Calculated properties

compound & symmetry & case & method & remark & result & expt. \\
\hline
zinc-blende InP & F-43m & - & DFT-r2SCAN & - & computed E$_{g}$ 0.85 eV & band gap 1.41 eV \\
SnAsPS & Pmn21 & - & r²SCAN+rVV10 & - & volume 23.0 A^3/atom & - \\
GdAs & Fm-3m & - & r²SCAN+rVV10 & the magnetic order is undecided & net spin moment 0.00 μB per atom & - \\
BaBiSb2 & P4/mmm & - & r²SCAN+rVV10 & - & fraction of incident solar radiation absorbed by a flat surface 23 %; Q$_{LSP}$ (−ε′/ε″) at 532 nm 1.14; R at 532 nm 71 %; light transmittance τ$_{v}$ of a layer of thickness 10 nm under daylight illumination 31 %; polarization contrast in reflectance at 532 nm 0 points & - \\
K4HgAs2 & R-3m & - & r²SCAN+rVV10 & - & computed Kane energy parameter of the lowest vertical band-to-band transition 0.00 eV; computed absorption onset relative to the band gap 0.71 eV & - \\
Ba$_{2}$TiSnO$_{6}$ & Fm$\bar{3}$m & - & DFT-r2SCAN & - & crystallographic density D$_{x}$ 6.66 g/cc; energy relative to competing phases -2 meV/atom; atomisation energy per atom 5.84 eV per atom & - \\
CdAg & Pm-3m & - & DFT-r2SCAN & - & volume 18.7 A^3/atom & volume 18.46 Å³/atom (diffraction) \\
GdMg$_{2}$N$_{2}$ & P$\bar{3}$m1 & - & DFT-r2SCAN & - & maximum on-site magnetic moment 7.18 μB; saturation magnetisation μ_0M_s 1.35 T; magnitude of the spin polarisation P at the Fermi energy 4 %; E(lowest non-FM order) − E(FM) 10 meV per magnetic atom & - \\
ω-titanium & - & +1.5% shear deformation between [11$\bar{2}$0] and [0001] & DFT-PBEsol & - & DOS within ~0.2 eV of E$_{F}$ 0.963 states/eV per atom; mean Fermi velocity ⟨v$_{F}$⟩ 2.287 10⁵ m/s; direction-averaged Drude plasma frequency 3.240 eV; product of resistivity and electron mean free path, averaged over directions 13.91 10⁻¹⁶ Ω m²; ΔE vs. the undeformed cell 0.648 meV/atom; τ$_{shear}$ 0.837 GPa & unstrained Ti (P63/mmc): plasma energy 2.52 eV (Drude fit by eye to infrared optical constants) \\
Mg$_{2}$TiSiO$_{6}$ & R$\bar{3}$ & - & DFT-r2SCAN & - & net spin moment 0.00 μB per atom & - \\
praseodymium(III) phosphate & I4$_{1}$/a & ISPIN = 1 & r²SCAN+rVV10 & - & crystallographic density D$_{x}$ 5.47 g/cc & - \\
FeNb$_{2}$S$_{4}$ & Pc & - & r²SCAN+rVV10 & - & net spin moment 0.00 μB per atom & - \\
InAl$_{2}$PAs$_{2}$ & I$\bar{4}$m2 & -0.75% biaxial strain parallel to (001) & DFT-PBEsol & - & softest optical mode frequency at q = 0 (negative if unstable) 61.77 cm-1; κ$_{l}$,avg (300 K) 16.62 W m-1 K-1; lattice thermal conductivity perpendicular to the c axis at 300 K 19.55 W m-1 K-1; Tr(κ$_{L}$)/3 at 300 K with zero isotopic mass variance 16.64 W m-1 K-1 & - \\
Ra$_{11}$VO$_{13}$ & P4/mmm & - & r²SCAN+U & the magnetic order is undecided & maximum on-site magnetic moment 0.80 μB; saturation magnetisation μ_0M_s 0.02 T; magnitude of the spin polarisation P at the Fermi energy 100 % & - \\
wolframite InTaO4 & P2/c & - & TASK & - & TASK-calculated energy separation between the lowest direct gap and the fundamental gap 0.19 eV & - \\
Na$_{3}$GdO$_{3}$ & Pm$\bar{3}$m & - & DFT-r2SCAN & the magnetic order is undecided & maximum on-site magnetic moment 6.87 μB; saturation magnetisation μ_0M_s 0.79 T; E(lowest non-FM order) − E(FM) 0.0 meV per magnetic atom & - \\
KCuBr2Cl & I4/mcm & - & r²SCAN+rVV10 & the magnetic order is undecided & net spin moment 0.00 μB per atom & - \\
Pa$_{3}$Co$_{4}$Ni$_{2}$Ga$_{5}$ & Immm & - & DFT-r2SCAN & - & energy relative to competing phases 142 meV/atom; Fermi-level density of states 0.73 per eV per atom & - \\
caesium chloride & F$\bar{4}$3m & - & PET-OMAD-S (machine-learned potential) & - & energy relative to the CsCl-type phase 81.78 meV/atom & - \\
Ge3TeF6 & P1 & - & r²SCAN+D4 & - & volume 17.8 A^3/atom & - \\
NbMo$_{2}$Pt & P4$_{2}$/mmc & - & DFT-PBEsol & - & B$_{0}$ 265 GPa & - \\
LaCuC & P4$_{2}$/mmc & compare: mixture & RPBE & - & electronic band gap from the Hammer–Hansen–Nørskov (RPBE) functional 0.00 eV & - \\
Sr$_{3}$HfTi$_{2}$O$_{9}$ & P$\bar{3}$m1 & -1.5% biaxial strain parallel to (0001) & DFT-PBEsol & - & relative permittivity ε$_{r}$ (electronic contribution, averaged over directions) 5.559; n$_{avg}$ (long-wavelength limit, mean over directions) 2.358; n$_{e}$ − n$_{o}$ 0.012 & - \\
rock-salt CsBr & Fm-3m & - & DFT-PBEsol & - & B$_{0}$ 13 GPa & CsBr (Pm-3m): bulk modulus 15.8 GPa \\
V$_{2}$O$_{3}$(OH) & Pm & - & r²SCAN+U & - & computed smallest direct gap 0.46 eV & - \\
rock-salt barium monosulfide & Fm$\bar{3}$m & (001) plane strained biaxially by +1%, remaining dimensions unchanged & PW91 & - & direction-averaged hole mass m$_{h}$ (harmonic mean) 0.605 m0 & - \\
RuNbN & P4/nmm & - & WC & - & DOS within ~0.2 eV of E$_{F}$ 0.727 states/eV per atom & - \\
Ba$_{3}$CdF$_{8}$ & Pm$\bar{3}$m & - & DFT-PBEsol & - & relative permittivity ε$_{r}$ (electronic contribution, averaged over directions) 2.532; n$_{avg}$ (long-wavelength limit, mean over directions) 1.591; n$_{e}$ − n$_{o}$ 0.000 & - \\
HfTa3Ge2 & P4mm & - & DFT-PBE & - & crystallographic density D$_{x}$ 13.40 g/cc; energy relative to competing phases 62 meV/atom; atomisation energy per atom 6.75 eV per atom; Fermi-level density of states 0.44 per eV per atom & - \\
copper iron diselenide & P$\bar{4}$2m & - & DFT-r2SCAN & - & volume 21.5 A^3/atom & CuFeSe2 (P-42c): volume 21.12 Å³/atom (diffraction) \\
SrAu2Ge2 & I4/mmm & - & DFT-r2SCAN & - & crystallographic density D$_{x}$ 9.71 g/cc; energy relative to competing phases -17 meV/atom; atomisation energy per atom 3.79 eV per atom; Fermi-level density of states 0.30 per eV per atom & density 9.89 g/cm³ (ThCr2Si2 type, X-ray density, X-ray diffraction) \\
GaBAs2 & P-4m2 & - & DFT-PBEsol & doubtful & κ$_{l}$,avg (300 K) 49.61 W m-1 K-1; lattice thermal conductivity perpendicular to the c axis at 300 K 54.67 W m-1 K-1; Tr(κ$_{L}$)/3 at 300 K with zero isotopic mass variance 52.17 W m-1 K-1 & - \\